DFT results

Compound & Space group & Method & Remark & Static permittivity & experimental value \\
\hline
monoclinic Gd$_{2}$Si$_{4}$CN$_{6}$ & P2$_{1}$/c & r²SCAN and HSE06 & - & 16.9 & - \\
MnCr2Se4 & C2/m & r²SCAN and PBEsol+U & - & 19.4 & - \\
FeTiSbO6 & P42nm & r²SCAN+U and HSE06 & - & 25.8 & - \\
monoclinic CsSnF$_{2}$Br & Cm & DFT-PBEsol & - & 13.1 & - \\
rhombohedral Sr$_{4}$SnO$_{6}$ & R$\bar{3}$c & DFT-r2SCAN & - & 15.1 & - \\
trigonal MgSiTeO$_{6}$ & P$\bar{3}$1c & DFT-r2SCAN & - & 9.2 & - \\
cubic Tl$_{3}$TaSe$_{4}$ & I$\bar{4}$3m & HSEsol & - & 18.9 & - \\
monoclinic BaCa(BO$_{3}$)F & Cm & DFT-r2SCAN & - & 13.1 & - \\
monoclinic C$_{8}$H$_{10}$Br$_{2}$MnN$_{4}$O$_{2}$ & C2/c & r²SCAN+rVV10 and HSE06 & - & 5.0 & - \\
monoclinic Sr$_{2}$PbSnO$_{6}$ & P2$_{1}$/c & DFT-r2SCAN & - & 17.8 & - \\
orthorhombic Sc$_{2}$SiO$_{5}$ & Cmc2$_{1}$ & DFT-r2SCAN & - & 11.5 & - \\
orthorhombic K$_{2}$Li$_{2}$SnTe$_{4}$ & C222 & DFT-r2SCAN & - & 11.1 & - \\
triclinic CsH$_{3}$P$_{2}$O$_{7}$·H$_{2}$O & P$\bar{1}$ & DFT-r2SCAN & - & 6.1 & - \\
orthorhombic CsPb$_{2}$I$_{5}$ & Cmmm & r²SCAN+rVV10 & - & 47.1 & - \\
tetragonal Al$_{2}$BiAs & I$\bar{4}$2d & r²SCAN and r²SCAN+rVV10 & - & 13.0 & - \\
AgMg2GaTe4 & I-42m & r²SCAN and r²SCAN+rVV10 & - & 8.9 & - \\
Na2NiTiO4 & Pbcm & r²SCAN+U, with HSE06's ε∞ & - & 16.8 & - \\
rhombohedral RbIBr$_{2}$ & R$\bar{3}$m & DFT-PBEsol & - & 5.6 & - \\
Ca4As2Te & Fd-3m & r²SCAN and r²SCAN+rVV10 & - & 9.0 & - \\
fluorite-type CoF$_{2}$ & - & r²SCAN+U and HSE06 & - & 8.3 & CoF2 (rutile, P42/mnm): static permittivity = 5.79 (single crystal, in the basal plane, 300 K, infrared reflectivity) \\
KLiSn2Te3 & P63mc & r²SCANh & - & 38.5 & - \\
triclinic C$_{8}$H$_{7}$BrS$_{2}$ & P$\bar{1}$ & r²SCAN+D3(BJ)-ATM & - & 3.9 & - \\
KMnPO4 & P-1 & r²SCAN+U and HSE06 & - & 7.4 & - \\
orthorhombic CaTa$_{2}$O$_{6}$ & Pnma & B3LYP & - & 44.7 & CaTa2O6 (phase not stated): static permittivity = 21.2 (ceramic, sintered at 1600 C) \\
orthorhombic YLiSSe & Cmm2 & DFT-PBEsol & - & 17.5 & - \\
orthorhombic RbY$_{2}$CuS$_{4}$ & Cmcm & DFT-r2SCAN & - & 13.3 & - \\
monoclinic ordered Mg$_{0.5}$Zn$_{0.5}$Se$_{0.5}$S$_{0.5}$ & Cc & DFT-r2SCAN & - & 7.7 & - \\
ZnCr2O4 & Fd-3m & HSE06+D3 & - & 9.0 & - \\
α-BiTaO$_{4}$ & - & revPBE & - & 49.9 & BiTaO4 (phase not stated): static permittivity = 43.5 (ceramic, microwave frequency) \\
Ba2GeO4 & I4/mmm & DFT-r2SCAN & - & 34.8 & - \\
BaSrPCl & R3m & DFT-PBEsol & doubtful & 15.2 & - \\
monoclinic KGaS$_{2}$ & C2/c & DFT-r2SCAN & - & 12.6 & - \\